Calculated properties

[r2SCAN+rVV10] amorphous La74Ti26 oxide (remark: a learned potential made the glass): specific heat capacity in the harmonic approximation at 500 K = 0.428 J/(g K), specific heat capacity in the harmonic approximation at 600 K = 0.438 J/(g K)
[r2SCAN] Sc5Ru4Cu [#123]: interband contribution to ε_2 at 0.5 eV = 51, interband contribution to ε_2 at 0.75 eV = 33, interband contribution to ε_2 at 1 eV = 22, interband contribution to ε_2 at 1.25 eV = 12, interband contribution to ε_2 at 1.5 eV = 8.4, interband contribution to ε_2 at 2 eV = 11
[r2SCAN+rVV10 with independent particles and HSE06's gap, where absorption reaches 1 per μm] CsCu2I3 [Cmcm], on the r2SCAN+rVV10 structure: calculated optical band gap = 3.70 eV
[PBEsol] ordered Mg0.25Zn0.75O [#166], at p = 2 GPa: calculated energy band gap = 1.56 eV; vs measured: Mg0.25Zn0.75O (alloy, wurtzite, P63mc): band gap = 3.8 eV (film, 300 K, optical absorption)
[r2SCAN+U] K2Sr3Mn2(P2O7)3 [#4]: effective mass of electrons = 0.56 m₀
[r2SCAN+rVV10 and PBEsol+U] Ba3V2S7 [#173]: clamped-ion dielectric permittivity ε(∞) = 6.43, ionic dielectric constant = 6.61, optical refractive index = 2.54, Δn = 0.284, reflectivity below the band gap = 0.189, electronic polarizability volume = 48.8 Å³ per formula unit
[r2SCAN] LaPdSn3 [#31]: Pd–Sn nearest-neighbor distance = 2.62 Å, La–Sn nearest-neighbor distance = 3.22 Å
[r2SCAN+U] Ti8O15 [P1]: electron occupation of the 3d subshell per titanium atom = 1.9, normalized first moment of the occupied Ti 3d projected density of states about the VBM = -5.40 eV, electron occupation of the 2p subshell per oxygen atom = 4.9, normalized first moment of the occupied O 2p projected density of states about the VBM = -5.02 eV
[r2SCAN] gallium niobate [#109]: E above hull = 52 meV atom⁻¹, atomisation energy per atom = 5.95 eV per atom, ρ = 5.77 g/cm3
[r2SCAN] MnPd4Au2 [#1]: Fermi-level density of states g(E_F) in the presence of SOC = 0.37 per eV per atom
[r2SCAN+rVV10] niobium oxytrifluoride [#39]: layer thickness z_max − z_min from atomic coordinates = 3.64 Å, interlayer distance in the bulk crystal = 4.05 Å, minimum interatomic separation between neighbouring layers = 2.68 Å
[r2SCAN] Y4GaSbS9 [#41]: valence-band separation E_v1 − E_v2 = 0.00 eV
[r2SCAN] Ca3LaGa2 [#26] (remark: metallic, and in good metals electrons carry most of the heat): Pugh ratio (K/G) = 1.99, longitudinal speed of sound = 3.86 km s⁻¹, transverse elastic wave velocity v_t = 2.12 km s⁻¹, average sound velocity = 2.36 km s⁻¹, Θ_D = 227 K, minimum phonon thermal conductivity = 0.47 W m⁻¹ K⁻¹
[Boltzmann equation in PET-MAD, on a structure that the potential relaxed and DFT didn't] Ca3Bi2Te6 [R-3m], temperature: 300: mean LTC at room temperature (phonon Boltzmann equation, machine-learned force field) = 1.59 W m⁻¹ K⁻¹, BTE-calculated κ_latt in the direction of easiest heat flow at room temperature (ML interatomic potential) = 2.23 W m⁻¹ K⁻¹, directionally averaged lattice thermal conductivity κ_L of the isotopically pure crystal at room temperature from the phonon BTE with an ML potential = 1.61 W m⁻¹ K⁻¹, average phonon linewidth-to-frequency ratio at room temperature from the Boltzmann transport equation with a machine-learned interatomic potential = 1.85 %, wave-like tunneling fraction of κ_L at room temperature from the Boltzmann transport equation with a machine learning potential = 12.80 %, 4ph share of the total scattering rate of heat-carrying phonons at room temperature (phonon BTE with an ML potential) = 8.6 %
[r2SCAN with spin–orbit coupling] BiInS2 [R-3m] (remark: The undoped crystal's own electrons and holes change the coefficient by 10 μV/K or more up to 10²¹ per cm³ at 300 K, up to 10²¹ at 600 K and up to 10²¹ at 900 K, and the second set's often at heavier doping and lower temperature too. Those values, of which some even have their sign reversed, hang on the overlap, and on giving electrons and holes the same relaxation time. r2SCAN can close a real gap. HSE06 gives these bands no gap): undoped Seebeck coefficient at 600 K = -3 μV/K, undoped Seebeck coefficient at 900 K = -5 μV/K
[r2SCAN+U] Fe7Nb(PO4)12 [#1]: μ_0M = 0.044 T, spin polarization at the Fermi level = 42 %
[r2SCAN] TaVAl [#38]: electron occupation of the 5d subshell per tantalum atom = 4.0, DOS-weighted average of E − E_F over occupied Ta 5d states = -1.79 eV, electron occupation of the 3d subshell per vanadium atom = 4.0, DOS-weighted average of E − E_F over occupied V 3d states = -1.45 eV, electron occupation of the 3p subshell per aluminum atom = 2.4, DOS-weighted average of E − E_F over occupied Al 3p states = -3.31 eV
[r2SCAN] Na3In(PO4)2 [C2/m], (111) surface, ending in half a plane of Na over O, from the bulk band edges: surface electron affinity (EA) = 2.17 eV
[r2SCAN] BaFe2Ga9 [#191]: cell volume per atom = 17.8 Å^3/atom
[r2SCAN] Ta [P-421m]: sum of the 0 K compliance matrix elements S11 and S12 = 3.33 1/TPa, elastic compliance constant s13 at T = 0 K = -1.61 1/TPa, elastic compliance constant s33 at T = 0 K = 4.71 1/TPa
[r2SCAN] Pr3Ni4Ge4 [#71]: plasma frequency ω_p = 3.7 eV, rms Fermi velocity √⟨v_F²⟩ = 0.36 ×10⁶ m/s, logarithmic average phonon frequency ω_log = 12 meV, coupling-weighted RMS phonon energy = 15 meV, EPC constant λ × second moment of the phonon energy ⟨ω²⟩ = 140 meV², median phonon energy weighted by α²F(ω)/ω = 13 meV
[r2SCAN] RhPdAuBi [#216]: cell volume per atom = 17.7 Å^3/atom
[r2SCAN+rVV10 with HSE06 band edges] Ta2C (0001) [P-3m1] deposited on MnPS3 (001) [C2/m] (remark: this method failed a lab check: a barrier's change between two metals on one substrate): Φ_Bn = 1.77 eV, Φ_Bp = 1.21 eV
[r2SCAN] Zr3Se [#62]: cell volume per atom = 20.8 Å^3/atom
[r2SCAN] V6WMo2 [#69]: CIE 1976 lightness = 80, a* = 0.00, b* value = 3, chroma (C*_ab) = 3
[r2SCAN] Ti2GaAl [P4/mmm] (remark: metallic, and in good metals electrons carry most of the heat): Pugh ratio (K/G) = 1.58, longitudinal speed of sound = 6.74 km s⁻¹, transverse elastic wave velocity v_t = 3.95 km s⁻¹, average sound velocity = 4.38 km s⁻¹, Θ_D = 520 K, minimum phonon thermal conductivity = 1.3 W m⁻¹ K⁻¹
[r2SCAN] lithium cuprate [#12], (100) face, top layer Li, then O, from the bulk band edges: surface electron affinity (EA) = 2.94 eV
[r2SCAN+rVV10] AuAsTe [#29]: elastic modulus c44 = 39.4 GPa, elastic modulus c55 = 11.9 GPa, elastic modulus c66 = 6.1 GPa
[TASK] Sn2HfGeN4 [Cm], +2% uniaxial strain along [010]: calculated lowest direct band-gap energy E_dir = 2.459 eV
[r2SCAN] Ba3Pt4In2 [C2/m]: ρ = 9.82 g/cm3
[r2SCAN] RaSnCl3F3 [#1] (remark: doubtful: the cell and its end members may not have kept one structure): mixing energy relative to RaSnF6 and RaSnCl6 in the R-3 structure = 27.94 meV atom⁻¹
[r2SCAN+rVV10] RbTb2Ag3Te5 [Cmcm]: incompressibility = 37 GPa